formula, symmetry, measured, theory, remark, formation energy [eV atom⁻¹]
Pt-Ag compound Pt8Ag, "I4/mmm, tetragonal", -, PBEsol, -, 0.05
Al4Se3Po2, "C2/m, monoclinic", -, PBEsol, -, -0.40
Y2Sc4In3C3 (yttrium scandium indium carbide), "C2/c, monoclinic", -, r2SCAN, -, -0.65
Ni5ZnSi2 (nickel zinc silicide), "Cmmm, orthorhombic", -, r2SCAN, -, -0.39
Ca-Pt-Zn compound Ca2Pt2Zn, "Immm, orthorhombic", -, PET-OMAD-S (machine-learned potential), -, -0.85
Ti5Sr4Si4O22, "C2/m, monoclinic", -, r²SCANh, -, -3.35
Mo-Rh-Ir compound MoRhIr2, "Ama2, orthorhombic", -, r2SCAN, -, -0.34
SnSc6Si2Se3, "C2/m, monoclinic", -, r2SCAN, -, -1.28
Ti-Ga compound Ti5Ga3, "I4/mcm, tetragonal", -, r2SCAN, -, -0.51
InGaWO6 (indium gallium tungsten oxide), "P-31c, trigonal", -, r2SCAN, -, -2.10
AlCdSbTe, "Cc, monoclinic", -, r²SCAN+rVV10, -, -0.34
Zn2Pb4Se3Te3, "Cm, monoclinic", -, SOGGA, -, -0.33
V-Rh-Co-Pt compound VRhCoPt, "Pmmm, orthorhombic", -, MS-PBEl, doubtful: it includes the strain energy of another functional's geometry, -0.46
Ga4SnO8 (gallium tin oxide), "C2/m, monoclinic", -, r²SCAN+rVV10, -, -2.09
Re-Ru-Os compound ReRuOs, "Cmcm, orthorhombic", -, r2SCAN, -, -0.10
ZnBeSi2Sb3P, "P1, triclinic", -, r2SCAN, -, -0.06
SrAl2GaGe (strontium aluminum gallium germanide), "Imm2, orthorhombic", -, r²SCAN-L, doubtful: it includes the strain energy of another functional's geometry, -0.33
Ba2Pd3SiZn4, "C222, orthorhombic", -, PBEsol, -, -0.41
ScNi4S2 (scandium nickel sulfide), "P42/mnm, tetragonal", -, r2SCAN, -, -0.65
SnPbC3Si3, Pm, -, MACE-MPA-0 (machine-learned potential), -, 0.45
α-sodium molybdate, -, "formation enthalpy -2.171 eV/atom (powder, 298.15 K, solution calorimetry in NaOH solution)", r²SCAN+D3, -, -2.26
ZrTiN (zirconium titanium nitride), "Pmmn, orthorhombic", -, r2SCAN, -, -1.35
LaZn3Si2 (lanthanum zinc silicide), "C2/m, monoclinic", -, r2SCAN, -, -0.32
Gd3Si6N11, "P4bm, tetragonal", -, r2SCAN, -, -1.51